First-principles data

HSE06 with r2SCAN's spin-orbit shift run on 1L-ZrS2/1L-MoSeS finished: calculated band gap of the bottom layer = 1.94 eV, calculated band gap of the top layer = 1.98 eV
HSE06 run on Cu3K2As4O12 (space group C2/m) finished: calculated smallest valence-to-conduction band separation at the same k-point = 3.68 eV
Tersoff (force field) run on wurtzite Si0.5Ge0.5 (space group P6_3mc), (0001) biaxial strain, ε = +2.4% finished: elastic strain energy = 14.72 meV/atom, avg. in-plane stress (+ = tension) = 4.451 GPa
r2SCAN+D3(BJ) run on Sn3Hf2Se10 (space group C2/m) (remark: doubtful: the gap is so narrow that the bands may be crossed or inverted) finished: calculated VBM–CBM gap = 0.0 eV
HSE06 run on MnHf2Se3S3 (space group Cm), lattice parameters set to Ti2MnSe3S3 values finished: average DOS within approximately ±0.2 eV of the Fermi level = 0.067 states/eV per atom, degree of spin polarisation around E_F = 73.14 %, maximum site-projected spin moment = 3.561 μ_B
HLE17 run on Cr2Ti (space group Fd-3m), point defect Sb_Ti, 12.5% Sb-doped finished: average DOS within approximately ±0.4 eV of the Fermi level = 0.968 states/eV per atom
r2SCAN+rVV10 run on α-V2O5 (space group Pmmn), at 300 K finished: median v_g of heat-carrying phonons along the κ_max direction = 3.1 km/s, median phonon lifetime (heat-carrying modes, κ_max direction) = 4.5 ps
r2SCAN run on Ga7Pt2Y3 (space group Cmmm) finished: worst-axis ρ_0λ = 42.3 ×10⁻¹⁶ Ω m²
r2SCAN+rVV10 run on MnTl2SiTe4 (space group I-42m) finished: harmonic mean of the directional hole effective masses = 0.569 m0, maximum site-projected spin moment = 4.483 μ_B
r2SCAN+rVV10 run on C10H24N2NiO6 (space group C2), P = 3 GPa finished: maximum site-projected spin moment = 1.676 μ_B
r2SCAN and r2SCAN+rVV10 run on GaScBa2Te5 (space group Cmc2_1) finished: ω_LO,max = 240 cm⁻¹
r2SCAN run on SnCu5 (space group R32) (remark: without LO-TO splitting) finished: maximum zone-center phonon frequency (no LO-TO splitting) = 232 cm⁻¹
r2SCAN+rVV10 with HSE06 band edges run on TeO2(110) covered by MoSi2(110) (remark: this method failed a lab check: a barrier's change between two metals on one substrate) finished: electron injection barrier = 2.21 eV, hole injection barrier = 1.91 eV
PBEsol run on Ga2Se2Te (space group I4_1md), (100) biaxial strain, ε = +0.5% finished: harmonic mean of the directional hole effective masses = 0.390 m0, elastic strain energy = 0.113 meV/atom, avg. in-plane stress (+ = tension) = 0.253 GPa
r2SCAN run on double perovskite PtMgLa2O6, temp. 600 K finished: phonon thermal conductivity along the a axis = 2.8 W m⁻¹ K⁻¹, b-direction phonon thermal conductivity k_ph = 2.3 W m⁻¹ K⁻¹, lattice thermal conductivity along [001] = 2.8 W m⁻¹ K⁻¹
r2SCAN run on NiFe2Mn (space group I4/mmm) finished: principal EFG component V_zz at the Mn site = -0.95 ×10²¹ V/m², η_Q(Mn) = 0.00, Mn quadrupolar coupling magnitude = 7.59 MHz, frequency of the uppermost Mn NQR line = 2.28 MHz, principal EFG component V_zz at the Fe site = 4.37 ×10²¹ V/m², η_Q(Fe) = 0.00
r2SCAN run on Ag2BaS2 (space group P-3m1), (0001) surface plane, terminated by Ag over S finished: outward relaxation of surface Ag atoms relative to the slab center = -0.31 angstrom
r2SCAN shifted to the HSE06 gap run on AlAsO4 (space group I4_1md) finished: photon energy at which the direct absorption coefficient reaches 1 μm⁻¹ = 3.57 eV, calculated offset of the absorption onset above the band gap = 0.67 eV, photon energy at which the direct absorption coefficient reaches 10 μm⁻¹ = 5.16 eV, absorption coefficient at 589 nm from direct transitions = 0.00 per μm, ideal solar conversion efficiency of a 0.5 micron thick PV cell without phonon-assisted absorption = 1.0 %
r2SCAN run on Zr2B (space group Cmcm) finished: Fermi-level DOS projected onto Zr 4d orbitals (per eV per Zr atom) = 0.83, Fermi-level DOS projected onto B 2p orbitals (per eV per B atom) = 0.17
HSE06 run on Rb2NiF6 (space group Fm-3m) finished: calculated smallest valence-to-conduction band separation at the same k-point = 4.68 eV, calculated SOC-corrected band gap = 4.62 eV
r2SCAN+rVV10 run on SnBa2Te2S2 (space group P2_1/m), (001) surface plane, terminated by Ba over Te, from the bulk band edges finished: conduction band minimum below the vacuum level = 2.6 eV
HSE06 run on alpha-P3N5 (space group C2/c), point defect H_i finished: (+/-) defect level above the top of the valence band = 2.60 eV, (+/-) defect level below the bottom of the conduction band = 2.45 eV
r2SCAN+rVV10 run on V2PbO6 (space group C2/m) finished: energy above hull (E_hull) = 12 meV/atom, cohesive energy = 5.67 eV/atom, density ρ = 5.45 g/cm3, formation energy with SOC = -2.290 eV/atom [experiment: V2PbO6 (Pnma): density 5.88 g/cm³; V2PbO6 (Pnma): formation enthalpy -1842 kJ/mol (room-temperature solution calorimetry)]
r2SCAN+rVV10 run on Pd2Ba3Sb4 (space group C2/m) finished: D(E_F) = 0.38 per eV per atom
r2SCAN+rVV10 run on C4H12O14P2Zn (space group P-1) (remark: without LO-TO splitting) finished: maximum zone-center phonon frequency (no LO-TO splitting) = 3586 cm⁻¹
r2SCAN+D3(BJ) run on ordered MoSe1.5Te0.5 (space group P-1), P-1-type order, 41% pairs of dissimilar atoms finished: average volume per atom = 22 Å³ per atom
r2SCAN run on ordered CaMg0.5Zn0.5 (space group Cmcm) (remark: metallic, and in good metals electrons carry most of the heat) finished: B/G = 2.29, longitudinal wave velocity = 4.41 km/s, transverse sound velocity = 2.31 km/s, Debye velocity = 2.59 km/s, T_Debye = 254 K, minimum lattice thermal conductivity κ_min = 0.55 W m⁻¹ K⁻¹
r2SCAN+D3(BJ) run on Sr2OI2 (space group Ibam) (remark: doubtful: it includes the strain energy of another functional's geometry) finished: formation enthalpy = -2.6 eV/atom
r2SCAN run on BiY6O12 (space group R-3) finished: energy above hull (E_hull) = 15 meV/atom, cohesive energy = 6.46 eV/atom, density ρ = 5.86 g/cm3, formation energy with SOC = -3.224 eV/atom
DD-r2SCANH with spin-orbit coupling run on β-ZnP2 finished: calculated VBM–CBM gap = 1.5 eV [experiment: band gap 1.6 eV (a direct gap, at an unstated temperature, from exciton absorption spectra)]
r2SCAN run on InMg4Sr2Ge3 (space group P-4m2) finished: reflectivity at 450 nm = 49 %, reflectivity at 550 nm = 41 %, reflectivity at 633 nm = 39 %, reflectivity at 650 nm = 39 %
r2SCAN run on Au4YCa2Ba (space group R-3m) finished: wavelength of the dip in reflectivity = 460 nm, R at the reflectance dip = 29 %